Simulation summary

AlCd2AuTe4 [No. 121], using the AgCd2AlTe4 cell parameters | GGA-PBEsol | K0: 46 GPa
AlZn4Ca2Ge3 [No. 115] | r2SCAN meta-GGA | K0: 70 GPa
Mo6ZnSi [Pm-3], (110) surface | r2SCAN meta-GGA | γ_surf: 2.90 J m⁻²
Cu2AgPS4 [No. 31], P 2p core electrons, reference: CoP, in space group 62 | r2SCAN meta-GGA | binding energy below the valence band edge: 131.58 eV | ΔBE: 2.08 eV | initial-state contribution to the core-level shift: 1.45 eV | screening contribution to the core-level shift: 0.63 eV
NbZrSi2 [No. 26] | r2SCAN meta-GGA | Zr 4d PDOS at EF (states/eV/Zr atom): 0.57 | Nb 4d PDOS at EF (states/eV/Nb atom): 0.84 | Si 3p PDOS at EF (states/eV/Si atom): 0.12
HoAgSe2 [P212121] | HSE06 hybrid DFT (remark: 4f levels left out) | calculated E_gap: 2.02 eV
(111)-oriented BeCoTa4 surface [No. 124], spin polarization neglected | r2SCAN meta-GGA | γ_surf: 3.00 J m⁻²
MgPd6Al8 [R-3] | r2SCAN meta-GGA | K0: 132 GPa
Ag2ErTbSe4 [No. 35], Zr at the Er position (ZrEr) | r2SCAN with HSE06 band edges (remark: further charges may be stable) | emission FWHM at 300 K for hole capture in charge state 0: 0.26 eV
Ti4CSb2 [No. 55] | r2SCAN meta-GGA | average Bader volume of Ti: 11.5 Å^3 | average Bader volume of C: 15.3 Å^3 | average Bader volume of Sb: 29.6 Å^3
Pd2BaSi [No. 59] | MACE-MPA-0 (machine-learned potential) | mean atomic volume: 23.5 Å³/atom
MgCu2SiSe3S [No. 8], vacant Se site (VSe), 2a site, fractional coordinates 0.64, 0, 0.23, growth limit where the defect forms most readily | r2SCAN with HSE06 band edges | formation energy at the VBM for charge state +2: 1.44 eV | formation energy at the VBM for charge state +1: 2.18 eV | formation energy at the VBM for charge state 0: 2.42 eV | formation energy at the VBM for charge state -1: 4.04 eV | formation energy at the VBM for charge state -2: 5.93 eV
CaCuZn3 [Cmcm] | r2SCAN meta-GGA | DOS at the Fermi level: 0.36 per eV per atom
Ba4CoTi2O10 [Cmce] | r2SCAN+U | band gap pressure coefficient: -21.5 meV/GPa | calculated volumetric deformation potential of the energy gap: 2.24 eV | calculated hydrostatic deformation potential of the lowest direct gap (dE/d ln V): 2.26 eV | fractional change in magnetic moment per fractional change in volume: 0.77 | modulus of hydrostatic compression: 104 GPa
zirconium nitride bromide [No. 129] | GGA-PBEsol | mean atomic volume: 19.5 Å³/atom; vs lab value: ZrNBr (Pmmn): volume = 21.37 Å³/atom (diffraction)
Pd3Te8 [No. 148] | r2SCAN+rVV10 | K0: 71 GPa
InIrZr2 [No. 123] | r2SCAN meta-GGA | ωp: 3.50 eV | vF,rms: 4.05 ×10⁵ m/s | λ × ρ0: 18.0 ×10⁻¹⁶ Ω m² | lowest Drude plasma frequency: 2.31 eV | largest principal value of ωp: 3.97 eV | ρλ product along the best axis: 14.2 ×10⁻¹⁶ Ω m²
BaInBi [P3m1] | r2SCAN+rVV10 | energy above the convex hull: 48 meV/atom | cohesive energy: 3.24 eV per atom | mass density: 6.87 g cm⁻³ | DFT+SOC formation energy: -0.753 eV per atom
Ir3Ni [No. 139] | r2SCAN meta-GGA | per-atom electron population of the occupied Ni(3d) states: 8.7 | mean energy of the filled nickel 3d states measured from the Fermi level: -2.38 eV | per-atom electron population of the occupied Ir(5d) states: 7.9 | mean energy of the filled iridium 5d states measured from the Fermi level: -3.74 eV
Zn8Se7S [F-43m] | r2SCAN meta-GGA | average linear coefficient of thermal expansion (CTE) at 100 K: 3.9 ppm/K | average linear coefficient of thermal expansion (CTE) at 200 K: 7.1 ppm/K | average linear coefficient of thermal expansion (CTE) at 300 K: 8.0 ppm/K | average linear coefficient of thermal expansion (CTE) at 400 K: 8.3 ppm/K | average linear coefficient of thermal expansion (CTE) at 500 K: 8.4 ppm/K | average linear coefficient of thermal expansion (CTE) at 700 K: 8.6 ppm/K
CrNiRh2 [Pmmm] | r2SCAN meta-GGA | 400–700 nm absorption cross section per volume of a sphere in water in the small-particle limit: 10 μm²/μm³ | 700–1350 nm absorption cross section per volume of a sphere in water in the small-particle limit: 2.7 μm²/μm³
Bi2AuPd3Sb6 [No. 148] | r2SCAN meta-GGA | per-atom electron population of the occupied Pd(4d) states: 9.2 | mean energy of the filled palladium 4d states measured from the Fermi level: -3.81 eV | per-atom electron population of the occupied Au(5d) states: 9.5 | mean energy of the filled gold 5d states measured from the Fermi level: -5.39 eV | per-atom electron population of the occupied Bi(6s) states: 1.8 | mean energy of the filled bismuth 6s states measured from the Fermi level: -11.02 eV
Be2Al3BS8 [P1] | r2SCAN meta-GGA | total magnetic moment per atom: 0.00 μB/atom
MgTaBiO6 [P42/mnm], random alloy | r2SCAN meta-GGA | enthalpy of mixing: 16.7 meV/atom | interaction parameter Ω: 0.300 eV per shared site | mass density: 7.80 g cm⁻³ | excess volume over the linear Vegard interpolation between end members: 0.2 %
zinc-blende aluminum phosphide [No. 216], shear strain of +3% between the [110] and [001] directions | r2SCAN meta-GGA | calculated minimum direct band gap: 3.705 eV; vs lab value: unstrained AlP (F-43m): smallest direct gap = 3.62 eV
WMoCs4O4S4 [No. 5] | r2SCAN meta-GGA | max. Γ phonon freq. (computed cell): 900.7 1/cm | excess enthalpy over a mechanical mixture of C2/c Cs2MoO2S2 and C2/c Cs2WO2S2: 0.026 meV/atom
Na4MgSi2Se6 [C2], -2% uniaxial strain along [100] | GGA-PBEsol | calculated E_gap: 2.69 eV; vs lab value: unstrained Na4MgSi2Se6 (monoclinic, C2): band gap = 2.85 eV
iron antimonate [No. 119] | HSE06 hybrid DFT | calculated Eg (direct): 4.04 eV | calculated SOC-corrected band gap: 4.04 eV
Ga2Co [No. 123] | r2SCAN meta-GGA (remark: not an altermagnet) | current spin polarization along the optimal direction: 0.00 % | largest altermagnetic splitting between spin-up and spin-down bands: 0.00 eV | average altermagnetic spin splitting: 0.000 eV
K2SrCr3H12 [R-3m] | r2SCAN meta-GGA | total magnetic moment per atom: 0.00 μB/atom
ZrMg6O8 [No. 225], interstitial H (H_i) | r2SCAN with HSE06 band edges (remark: The perfect crystal gains by a distortion that a defect or a carrier set off in another calculation, so it is probably unstable at 0 K, and these numbers are for the undistorted form) | emission FWHM at 300 K for hole capture in charge state 0: 0.77 eV
W0.3Ni0.25P0.25Ta0.2 metallic glass | r2SCAN meta-GGA (remark: a learned potential made the glass) | ρ: 13.3 g cm⁻³